DFT results

C8H7NO6 [P21/m] / r2SCAN+rVV10 / d_NN(H–O) 0.98 angstrom / d_NN(H–N) 1.05 angstrom / d_NN(C–H) 1.08 angstrom / d_NN(C–O) 1.21 angstrom / distance between nearest carbon atoms 1.38 angstrom
tetragonal intermetallic La₁₅Y₄Mg [P4/mmm] / r2SCAN / distance between nearest lanthanum atoms 3.70 angstrom / d_NN(La–Mg) 3.70 angstrom / d_NN(La–Y) 3.74 angstrom
orthorhombic yttrium rhodium silicide Y₃Rh₂Si₃ [Cmcm] / r2SCAN / mass density 6.04 g/cm^3 / ΔE vs. competing phases 5 meV/atom / cohesive energy per atom 5.71 eV atom⁻¹ / total density of states (TDOS) at E_F 0.47 per eV per atom
tetragonal intermetallic MnNi₅Pd₂ [I4/mmm] / BEEF-vdW / net magnetic moment μ 0.83 μB/atom
cubic rubidium sodium lutetium bromide Rb₂NaLuBr₆ [Fm-3m] / r2SCAN+rVV10 / formation energy per atom -2.01 eV atom⁻¹
tetragonal yttrium gold germanide YAu₂Ge₂ [I4/mmm], at 3 GPa / HSEsol / electronic density of states near the Fermi level (within about 0.2 eV) 0.168 states/eV per atom
tetragonal La₂Hf₂O₅Se₂ [I4/mmm] / vdW-DF-C09 / hole effective mass m_h* harmonically averaged over directions 0.541 m0
monoclinic bismuth nickel scandium oxide Bi₂NiScO₆ [Pc] / r2SCAN+U / ratio of bulk to shear moduli (K/G) 2.13 / longitudinal wave velocity 5.25 km/s / sound velocity v_T (shear mode) 2.82 km/s / Debye-averaged speed of sound 3.15 km/s / θ_Debye 405 K / lower limit of lattice thermal conductivity 1.1 W m⁻¹ K⁻¹
trigonal palladium platinum germanide PdPtGe [P31m], aluminum-for-germanium substitution (next to 6 Pd and 3 Pt), sublattice concentration 1/9 / PBEsol / ΔE_sub -0.82 eV
tetragonal thallium lead telluride Tl₄PbTe₃ [I4/mcm], based on the r²SCAN-rVV10 crystal structure / QSGW / calculated E_g 0.85 eV [observed: band gap 0.19 eV (tetragonal, single crystal, ellipsometry / UV-vis diffuse reflectance)]
orthorhombic Sr₂BN₂F [Pnma], 600 K / r2SCAN / lattice component of thermal conductivity (κ_l) 1.5 W m⁻¹ K⁻¹ / isotopically pure lattice thermal conductivity 1.5 W m⁻¹ K⁻¹ / phonon thermal conductivity κ_ph in grains of size 100 nm 1.4 W m⁻¹ K⁻¹ / lattice thermal diffusivity 0.67 mm²/s / constant-volume heat capacity 2.28 MJ/(m³ K) / specific-heat-weighted anharmonic phonon linewidth in percent of frequency 6.6
orthorhombic intermetallic Fe₂Co₃Al [Cmmm] / r2SCAN / hyperbolic window width ΔE 0.00 eV / chroma 2 / perceptual lightness L* 79 / a* (+ red, − green) -2 / CIE b* 1 / minimum plasma frequency over polarization directions 5.40 eV
Sc2Hf3N4 [P-3m1] / HSE06 / calculated E_g 0.00 eV
HfCoNiGa [F-43m] / r2SCAN / DOS at the Fermi level 0.20 per eV per atom
rhombohedral C₆H₁₂PON₃ [R3m] / r2SCAN+rVV10 / E(VB) − E(VB−1) 0.00 eV
Pd2Si [P-62m], holes / HSE06 + spin-orbit coupling / S (600 K, doping 1e+18 cm⁻³) 10 μV/K / S (600 K, doping 1e+19 cm⁻³) 10 μV/K / S (600 K, doping 1e+20 cm⁻³) 10 μV/K / S (600 K, doping 1e+21 cm⁻³) 10 μV/K
tetragonal KLi₂BN₂ [I4/mmm] / r2SCAN shifted to the HSE06 gap / E_onset (direct absorption, α = 1/μm) 5.18 eV / calculated energy difference ΔE (absorption onset minus band gap) 0.75 eV / E_onset (direct absorption, α = 10/μm) 5.91 eV / direct-transition absorption coefficient α(589 nm) 0.00 per μm / limiting efficiency of a 0.5-micrometre-thick solar cell based on the direct absorption spectrum 0.0 %
Y2GaAlC [P4/mmm] / r2SCAN / unit-cell edge length a 4.970 angstrom / cell parameter along the c axis 3.902 angstrom / mass density 4.936 g/cm^3 / average distance from each atom to its closest neighbor 2.406 angstrom
rhombohedral titanium indium carbide Ti₂InC [R3m] / r2SCAN / mean imaginary part of the interband dielectric function from 800 to 2500 nm 30
orthorhombic intermetallic SrNi [Cmcm] / r2SCAN / volume-specific absorption cross-section σ_abs/V of a small sphere in H₂O (400–700 nm) 18 μm²/μm³ / volume-specific absorption cross-section σ_abs/V of a small sphere in H₂O (700–1350 nm) 7.7 μm²/μm³
triclinic strontium aluminum oxide Sr₃Al₄O₉ [P-1] / r2SCAN / elastic modulus c11 145 GPa / elastic modulus c12 54.2 GPa / elastic modulus c13 78.2 GPa / elastic modulus c22 155 GPa / elastic modulus c23 50.7 GPa / elastic modulus c33 163 GPa
rhombohedral barium tungsten oxide Ba₃WO₆ [R-3], conduction electrons / HSE06 + spin-orbit coupling / S (600 K, doping 1e+18 cm⁻³) -683 μV/K / S (600 K, doping 1e+19 cm⁻³) -484 μV/K / S (600 K, doping 1e+20 cm⁻³) -288 μV/K / S (600 K, doping 1e+21 cm⁻³) -102 μV/K
C32H22F2N6NiS4 [P-1] / r2SCAN+rVV10 / main component V_zz of the EFG tensor at Ni -15.1 ×10²¹ V/m² / EFG asymmetry parameter η at the Ni site 0.15 / modulus of the nickel nuclear quadrupole coupling e²Qq/h 59.2 MHz / highest NQR transition frequency for Ni 29.7 MHz / main component V_zz of the EFG tensor at F 27.4 ×10²¹ V/m² / EFG asymmetry parameter η at the F site 0.20
tetragonal sodium neptunium tungsten oxide NaNpW₂O₈ [I-4] / r2SCAN / net magnetic moment μ 0.00 μB/atom
rhombohedral GaF₃ / HSE06 (remark: relaxed again to a volume 10% larger than its try's) / bulk modulus calculated with the HSE06 hybrid functional 35 GPa / modulus of rigidity from HSE06 47 GPa / HSE06 Young's modulus 97 GPa [observed: bulk modulus 28 GPa (powder, angle-dispersive X-ray diffraction up to 10 GPa)]
hexagonal CmHSe [P-6m2] / r2SCAN / minimum Cm–H interatomic distance 2.27 angstrom / minimum Cm–Se interatomic distance 3.02 angstrom
monoclinic mercury thallium lead bromide HgTl₂PbBr₄ [C2/m] / LAK (remark: doubtful: it includes the strain energy of another functional's geometry) / formation energy per atom -1.10 eV atom⁻¹
tetragonal SrTe₃O₈ [P4₂/m], chlorine-for-oxygen substitution, Wyckoff 8k, (x, y, z) = (0.19, 0.59, 0.19), lowest defect E_f over the allowed chemical potential range / r2SCAN with HSE06 band edges / ΔH_f (E_F = E_VBM + E_g/2) 1.88 eV
Be2C3 [Pnnm], +1.2% uniaxial strain along [010] / r2SCAN / cell volume per atom 8.2 Å3/atom
cubic intermetallic NiIrZnIn [F-43m] / r2SCAN / unscreened intraband plasma energy 5.82 eV / first (lowest) plasmon energy 13.27 eV / plasmonic quality factor −ε_1/ε_2 at 633 nm 0.26 / α_s (opaque sample) 39 % / visible light transmittance of a 10 nm film 28 % / mean imaginary part of the interband dielectric function from 800 to 2500 nm 24
VH₂ (111) contact on ZnGeO₃ (0001) / r2SCAN+rVV10 with HSE06 band edges (remark: this method failed a lab check: a barrier's change between two metals on one substrate) / electron barrier height 1.18 eV / hole barrier height 3.28 eV
orthorhombic niobium vanadium sulfide NbVS₄ [Cmm2] / r2SCAN+rVV10 / main component V_zz of the EFG tensor at Nb -9.51 ×10²¹ V/m² / EFG asymmetry parameter η at the Nb site 0.21 / modulus of the niobium nuclear quadrupole coupling e²Qq/h 73.6 MHz / highest NQR transition frequency for Nb 12.2 MHz / main component V_zz of the EFG tensor at V -4.85 ×10²¹ V/m² / EFG asymmetry parameter η at the V site 0.61